- MgPt₂In in P4/mmm: r²SCAN volume per atom 16.5 Å³ per atom
- FeTi(PO4)2 in P21/m: r²SCAN+U volume per atom 11.9 Å³ per atom
- AsOF in Cc: HSE06+D3(BJ) volume per atom 16.5 Å³ per atom
- YAsTe in Pnma: r²SCAN+rVV10 volume per atom 25.2 Å³ per atom
- AuCu in I41/amd: HSE volume per atom 15.0 Å³ per atom; vs observed: AuCu (P4/mmm): volume 14.39 Å³/atom (diffraction)
- Zr₃CuAu₅Al₃ in Imm2: HSE volume per atom 17.5 Å³ per atom
- CrNiPt₆ in P4/mmm: r²SCAN volume per atom 14.6 Å³ per atom
- TaNbNi in P4/nmm: MACE-MPA-0 (machine-learned potential) volume per atom 15.7 Å³ per atom
- Ni₁₂Sn₃Ge in P4/mmm: r²SCAN volume per atom 12.2 Å³ per atom
- AuSbAs in P3m1: r²SCAN volume per atom 22.0 Å³ per atom
- CeZr₆O₁₄ in Pmm2: r²SCANh volume per atom 11.5 Å³ per atom
- TiNiGe in P-6m2: r²SCAN+rVV10 volume per atom 13.5 Å³ per atom
- Ba₂ZnO₃ in Immm: SevenNet-l3i5 (machine-learned potential) volume per atom 18.2 Å³ per atom; vs observed: Ba2ZnO3 (C2/c): volume 17.36 Å³/atom (diffraction)
- MnFe₃PtNi₃ in Imm2: PET-OMat-S (machine-learned potential) volume per atom 12.0 Å³ per atom
- Cu₂AsBr₅ in P1: r²SCAN+rVV10 volume per atom 28.6 Å³ per atom
- NiRhAl₂ in I-4m2: r²SCAN volume per atom 12.8 Å³ per atom
- Sc4Se3SCl4 in Fmm2, +1% biaxial strain in the (001) plane: HSE06+D3(BJ) volume per atom 23.6 Å³ per atom
- Ba2NbO4 in I4/mmm: r²SCAN+rVV10 volume per atom 15.9 Å³ per atom
- NiPt2 in P21/c: r²SCAN volume per atom 14.0 Å³ per atom
- Zn₃Al₂SeS₅ in P1: HSE volume per atom 21.7 Å³ per atom
- ZrAuAl₅ in P4/mmm: r²SCAN volume per atom 17.7 Å³ per atom
- Mn2AlB2 MAB phase in Cmmm: GGA-PBEsol volume per atom 8.9 Å³ per atom; vs observed: volume 9.35 Å³/atom (diffraction)
- Rb₄U₃PuSe₈ in R-3m: r²SCAN+rVV10 volume per atom 31.9 Å³ per atom
- DyYN₂ in P4/mmm: r²SCAN volume per atom 14.6 Å³ per atom
- Ge₆Si₃C in I-4m2: r²SCAN volume per atom 19.6 Å³ per atom
- CaTiN₂ in R-3m: PET-OMAD-S (machine-learned potential) volume per atom 11.3 Å³ per atom; vs observed: CaTiN2 (Pmmn): volume 13.41 Å³/atom (293 K, diffraction)
- MgHg₂Zn₂Te₅ in Imm2: r²SCAN volume per atom 32.3 Å³ per atom
- TaZnAl₂ in I4/mmm: r²SCAN volume per atom 15.6 Å³ per atom
- Ba4Fe in Pm-3m: r²SCAN volume per atom 55.7 Å³ per atom
- RhSnTe in P21/c: r²SCAN volume per atom 22.6 Å³ per atom
- BaNb₀.₂₅Sn₀.₇₅O₃ in Pm-3m, randomly mixed alloy: r²SCAN volume per atom 14.2 Å³ per atom
- PH₄Cl in P4/nmm: r²SCAN+rVV10 volume per atom 11.4 Å³ per atom